First-principles data

r²SCAN+rVV10 predicts that a small hole polaron in C₂H₅NaO₆P₂Zn (P2₁/c, No. 14) has an EST of 1.23 eV, an energy level above the valence band maximum of 3.02 eV and an energy cost of the lattice distortion of 1.79 eV. DFT-PBEsol gives Rb₅HBr₃F (Cm, No. 8) a directional harmonic mean hole mass ⟨1/mh*⟩⁻¹ of 6.511 m_0, a G_VRH of 6.67 GPa, a polycrystalline Young's modulus (Hill) of 17.01 GPa, a Voigt-Reuss-Hill Poisson ratio ν_VRH of 0.276 and a longitudinal sound speed in the polycrystalline material of 2.526 km/s. MS-PBEl predicts that Sr₂CoPd₃Ga₄ (P4̄m2, No. 115) has an electronic DOS in a window of about ±0.2 eV centered on the Fermi energy of 0.531 states/eV per atom, an electron spin polarization in an energy window around EF of -4.41 % and a maximum site-projected spin moment of 1.427 μB. Experimentally, Ba4Ru3O10 (Cmce) has a bulk modulus of 113.3 GPa (X-ray diffraction to 5.4 GPa). DFT-r2SCAN gives Ba₄Ru₃O₁₀ (Cmce, No. 64) a B0 of 108 GPa. r²SCAN+rVV10 shifted to the HSE06 gap predicts that NaC₁₀NF₁₄ (P1̄, No. 2) has an index of refraction at 42° to the b-axis for a wavelength of 589 nm of 1.44, a refractive index for 589 nm light polarised at an angle of 20° to the a-axis of 1.62 and a refractive index (589 nm, 24° from c) of 1.69. DFT-r2SCAN predicts that LaAg₂BiO₂Se₂ (P4mm, No. 99) has a refractive index for light polarized perpendicular to the c axis of 3.060 and a refractive index for light polarized along the c axis of 2.866. DFT-HSE06 gives SrLaNiO₄ (I4mm, No. 107) a magnitude of the largest Ni magnetic moment within atomic spheres of 1.18 μB. DFT-r2SCAN predicts that Li₅W₇Si₄N₁₈ (P3m1, No. 156) (remark: the magnetic order is undecided) has a largest local moment of 0.16 μB, a saturation magnetic polarisation Js of 0.05 T, an abs((N_↑ − N_↓)/(N_↑ + N_↓)) at EF of 27 % and an energy gain of the FM state over the most stable alternative spin configuration of 0.0 meV per magnetic atom. DFT-r2SCAN predicts that TiCuIn (Cmcm, No. 63) has a B0 of 110 GPa. DFT-r2SCAN gives Sc₃Te (P2₁/m, No. 11) a net spin moment of 0.0 Bohr magnetons per atom. r²SCAN+U and HSE06 gives MnSO₄ (Pnma, No. 62) a static dielectric constant κ of 10. DFT-r2SCAN gives Sr₂IrN₂ (I4/mmm, No. 139) a mean Bader atomic volume of strontium of 17.8 Å^3, a mean Bader atomic volume of iridium of 25.4 Å^3 and a mean Bader atomic volume of nitrogen of 17.2 Å^3. r²SCAN+rVV10 gives C₈H₆Br₂HgN₄ (P2₁/c, No. 14) an electric field gradient (EFG) Vzz at bromine nuclei of 34.8 ×10²¹ V/m², a Br quadrupolar asymmetry parameter ηQ of 0.35, a magnitude of the Br quadrupole coupling constant of 260 MHz and a frequency of the uppermost Br NQR line of 133 MHz. DFT-r2SCAN gives Sc₂ZrZn₃ (P4/mmm, No. 123) a net spin moment of 0.1 Bohr magnetons per atom. DFT-r2SCAN predicts that La₂NiIr₄Si₃ (P4̄m2, No. 115) has a C11 of 251 GPa, a C12 of 140 GPa, a C13 of 136 GPa, a C33 of 253 GPa, a C44 of 66.4 GPa and a C66 of 79.6 GPa. DFT-r2SCAN gives Bi₃W₂SbO₁₂ (P1, No. 1) a highest polar LO phonon frequency of 992 cm^-1. DFT-r2SCAN gives La4AuIn (P21/m) a width of the photon-energy range with hyperbolic dispersion of 0.00 eV and an average interband contribution to Im(ε) in the 800–2500 nm range of 45. r²SCAN+U gives NiTiMoO₆ (P4₂nm, No. 102) an average electron effective mass of 2.20 m_0. PET-MAD-S 1.6 (machine-learned potential) predicts that SrIrCuZn (R3m) (-1.5% uniaxial strain along [1-100], other dimensions held) (remark: without LO-TO splitting) has a top zone-centre optical mode of 250 cm^-1. r²SCAN with HSE06 band edges gives a copper self-interstitial in hexagonal delafossite YCuO₂ (remark: further charges may be stable) a donor level (+1/0) above Ev of 2.70 eV and a donor level (+1/0) below Ec of 1.25 eV. When Ag0.5Au0.5 (alloy, Fm-3m) is measured, the formation enthalpy is -0.95 kcal/mol (solid solution). SCAN+rVV10 predicts that AuAg (R3̄m, No. 166) has a formation energy per atom of -0.1 eV/atom. DFT-PBEsol predicts that a neutral In-on-Sb antisite (next to 1 Al and 3 In) in In3Al2AsSb4 (C2) (30-atom cell, from the pure elements) has an energy of formation of 1.7 eV. r²SCAN+rVV10 predicts that C₇H₇NO₃ (P1̄, No. 2) has a mean Bader atomic volume of carbon of 9.1 Å^3, a mean Bader atomic volume of hydrogen of 5.6 Å^3, a mean Bader atomic volume of oxygen of 16.1 Å^3 and a mean Bader atomic volume of nitrogen of 13.7 Å^3. r²SCAN+U+rVV10 gives MnF₄ (P2₁/c, No. 14) a C46 of -1.1 GPa. r²SCAN+U gives Mn₅OF₁₁ (P1, No. 1) a C44 of 29.3 GPa, a C55 of 24.8 GPa, a C66 of 28.8 GPa, a C14 of -7.6 GPa, a C15 of -2.5 GPa and a C16 of 2.6 GPa. DFT-r2SCAN gives Mg₂CoIn (Cmcm, No. 63) a mean Bader atomic volume of magnesium of 7.6 Å^3, a mean Bader atomic volume of cobalt of 31.0 Å^3 and a mean Bader atomic volume of indium of 30.5 Å^3. DFT-PBEsol gives CaBiF₅ (C2/c, No. 15) an orientationally averaged electronic relative permittivity εr,∞ of 3.078 and a long-wavelength refractive index n∞ averaged over polarisation directions of 1.754. DFT-r2SCAN predicts that Y₂PtSn₄ (Amm2, No. 38) has a volume-specific absorption cross-section σ_abs/V of a small sphere in H₂O (400–700 nm) of 13 μm²/μm³ and a volume-specific absorption cross-section σ_abs/V of a small sphere in H₂O (700–1350 nm) of 4.6 μm²/μm³. DD-RSH-CAM predicts that tin-site vanadium in stannite Ag₂CdSnS₄ has an acceptor level (0/-1) below Ec of 1.06 eV. DFT-r2SCAN gives K₄NpPu₃O₁₂ (C2/m, No. 12) a Np atomic magnetic moment μ(Np) of -0.96 μB. r²SCAN+rVV10 shifted to the HSE06 gap gives In₂Te₅ (I4/m, No. 87) an ordinary-ray index of refraction at a wavelength of 589 nm of 5.31 and a refractive index along the c axis at 589 nm of 3.79. DFT-r2SCAN gives a neutral tantalum vacancy in double perovskite Ba₂InTaO₆ (at the Ta-rich extreme) an energy of formation of 17.2 eV.